Simulation summary

1. TlSO2Br (Pmmn, orthorhombic): r2SCAN+rVV10 electron effective mass m* 0.89 m_0
2. MAX-phase Ta2GaC: r²SCAN real permittivity ε′ at 633 nm 4.7, imaginary dielectric function ε2(633 nm) 16
3. Kr (krypton) (Im-3m, cubic), pressurized to 1 GPa: HSE06+BSE lowest direct exciton binding energy 1.453 eV, spectral position of the lowest-energy bright exciton 7.292 eV, BSE refractive index at 589 nm 1.575 [experiment: Kr (solid, Fm-3m) at ambient pressure: exciton binding energy = 1.5 eV (Frenkel exciton ground state), refractive index = 1.346 (at 546.1 nm, solid at the triple point)]
4. Ca2BiIrO8 (Cmmm, orthorhombic): r²SCAN Bi quadrupolar coupling constant CQ (absolute value) 582 MHz, frequency of the uppermost Bi NQR line 89.7 MHz
5. Bi16CdNi7O48 (C2/m, monoclinic): r2SCAN+U modulus of rigidity 63 GPa, modulus of elasticity 166 GPa
6. Y3Pd4Sn (Pm, monoclinic): r²SCAN hyperbolic bandwidth 0.00 eV, average interband ε₂ between 800 and 2500 nm 38
7. Y2Cu4GaGe3 (P-4m2): r²SCAN (remark: metallic, and in good metals electrons carry most of the heat) bulk/shear modulus ratio 2.16, longitudinal acoustic velocity 4.96 km s⁻¹, transverse sound velocity 2.65 km s⁻¹, average acoustic velocity 2.96 km s⁻¹, Debye temperature (ΘD) 345 K, minimal lattice thermal conductivity (k_min) 0.88 W m⁻¹ K⁻¹
8. TaRh2Al (P4/mmm, tetragonal): HSE06 (remark: without LO-TO splitting) top zone-centre optical mode 346 1/cm
9. Ba6In2N (Fm-3m): r²SCAN volume-normalized absorption cross section of a small nanosphere in water (400–700 nm) 24 μm²/μm³, volume-normalized absorption cross section of a small nanosphere in water (700–1350 nm) 9.7 μm²/μm³
10. Pd7Al (I4/mmm): vdW-DF computed band gap Eg 0.00 eV
11. LiTi2(PO4)3 (R-3c): r²SCAN bulk modulus 102 GPa
12. Ba2CdAs2 (Cmc21): r2SCAN with spin–orbit coupling (remark: The undoped crystal's own electrons and holes change the coefficient by 10 μV/K or more up to 10¹⁸ per cm³ at 900 K, and the second set's often at heavier doping and lower temperature too. Those values hang on the gap, and on giving electrons and holes the same relaxation time. r2SCAN usually makes a gap too narrow. HSE06 gives these bands a gap of 1.03 eV) intrinsic thermopower at 600 K with a scattering rate proportional to the density of states -622 μV K⁻¹, intrinsic thermopower at 900 K with a scattering rate proportional to the density of states -429 μV K⁻¹
13. delafossite CuRhO2, antisite rhodium on the copper sublattice: r2SCAN with HSE06 band edges (remark: further charges may be stable) unpaired-electron count n_unp at a net charge of +1 1, unpaired-electron count n_unp at a net charge of 0 0.00, unpaired-electron count n_unp at a net charge of -1 1
14. Gd2SbI2 (P-3m1, trigonal): r2SCAN+rVV10 Sb quadrupolar coupling constant CQ (absolute value) 13.9 MHz, frequency of the uppermost Sb NQR line 4.18 MHz, electric field gradient Vzz at I -0.34 ×10²¹ V/m², quadrupole asymmetry parameter for iodine 0.00, I quadrupolar coupling constant CQ (absolute value) 5.58 MHz, frequency of the uppermost I NQR line 1.67 MHz
15. (110) Pd2AuBi surface (Fm-3m, cubic): RPBE specific surface energy 0.53 J/m²
16. YMn2Ge2 (I4/mmm, tetragonal): BEEF-vdW density of states within about 0.4 eV of the Fermi energy 0.609 states/eV per atom, spin polarization ratio near the Fermi energy -19.00 %, largest atomic spin magnetic moment 2.236 μ_B [experiment: ordered moment = 2.23 μB (for Mn, 2 K, neutron powder diffraction)]